{"formula": "MgB₁₂H₉", "sg": "P1, no. 1", "xc": "DFT-r2SCAN", "decomposition energy ΔE_d (compound minus competing phases) [meV atom⁻¹]": 26}
{"formula": "La3TiO6", "sg": "Cmc21", "xc": "r²SCAN+U and HSE06", "remark": "has imaginary modes", "optical dielectric constant": 4.21, "refractive index": 2.05, "optical birefringence": 0.075, "R (below E_g)": 0.119, "electronic dipole polarizability [Å³ per formula unit]": 19.9, "maximum polar-mode LO frequency ω_LO [1/cm]": 665}
{"formula": "Bi₃AsTe₆", "sg": "R3m, no. 160", "case": "(0001) face", "xc": "r²SCAN+rVV10", "remark": "from the mean of two unlike faces", "depth of the conduction band minimum below the vacuum level in semilocal DFT [eV]": 4.39, "E_vac − E_VBM (semilocal DFT) [eV]": 4.70}
{"formula": "CsReCl6", "sg": "R-3", "xc": "r²SCAN+rVV10", "Re 5d projected DOS at the Fermi level (states/eV per Re atom)": 1.89, "Cl 3p projected DOS at the Fermi level (states/eV per Cl atom)": 0.31}
{"formula": "B1 SrO", "case": "(001)-plane biaxial strain: +1.6%", "xc": "DFT (LDA)", "remark": "without LO-TO splitting", "highest-frequency Γ mode without LO–TO splitting [1/cm]": 244, "measured": "unstrained SrO (Fm-3m): highest zone-centre phonon 224.2 cm⁻¹ (TO mode)"}
{"formula": "FrRuCl2F4", "sg": "P-1", "xc": "MS-PBEl", "remark": "not the ground state; doubtful: the cell and its end members may not have kept one structure", "energy relative to the composition-weighted average of FrRuF₆ and FrRuCl₆ in their R3̄ forms [meV atom⁻¹]": 3.763}
{"formula": "amorphous Sb₃₉Se₃₃Ge₂₈", "xc": "r²SCAN+rVV10", "remark": "a learned potential made the glass; this method failed its lab check; its conductivities tend to be low", "diffuson thermal conductivity (Allen-Feldman) at room temperature [W/m·K]": 0.176, "thermal diffusivity at room temperature [mm²/s]": 0.127}
{"formula": "Sr(BF₄)₂", "sg": "P3̄m1, no. 164", "xc": "r²SCAN+rVV10", "E above hull [meV atom⁻¹]": 42, "E_coh [eV/atom]": 5.43, "calculated density [g cm⁻³]": 3.17}
{"formula": "SrCoPuO6", "sg": "P-31c", "xc": "r²SCAN+U shifted to the HSE06 gap", "refractive index perpendicular to the c axis at 589 nm": 2.52, "RI at 589 nm (along c)": 2.21}
{"formula": "Ba₅Se₄S", "sg": "Immm, no. 71", "case": "(001) face, outermost layer half a layer of BaSe, subsurface BaS, from the bulk band edges", "xc": "r²SCAN+rVV10", "surface ionization potential [eV]": 4.69}
{"formula": "CaNi₄As₃", "sg": "P4/mmm, no. 123", "xc": "DFT-r2SCAN", "highest phonon energy ħω_max [meV]": 32}
{"formula": "MgZrMoO6", "sg": "P42nm", "xc": "DFT-r2SCAN", "mean Bader basin volume V_Bader of Mg [Å3]": 4.7, "mean Bader basin volume V_Bader of Zr [Å3]": 10.1, "mean Bader basin volume V_Bader of Mo [Å3]": 8.4, "mean Bader basin volume V_Bader of O [Å3]": 13.5}
{"formula": "MgCuAgAu", "sg": "P4/nmm, no. 129", "xc": "DFT-r2SCAN", "enthalpy of formation [eV/atom]": -0.24}
{"formula": "BaCa₄Mg₅", "sg": "P4/mmm, no. 123", "xc": "DFT-r2SCAN", "lightness in the CIE L*a*b* color space": 82, "color coordinate a*": -1, "b*": 1, "colour coordinate C* (CIELAB)": 2}
{"formula": "Zr₆Ir₇Ga₁₆", "sg": "Fm3̄m, no. 225", "xc": "DFT-r2SCAN", "net magnetization [μB/atom]": 0.00}
{"formula": "Nb₆RuAu", "sg": "Pm3̄, no. 200", "xc": "DFT-HSE06", "lowest ω_opt(Γ) (< 0 if imaginary) [1/cm]": 102.3}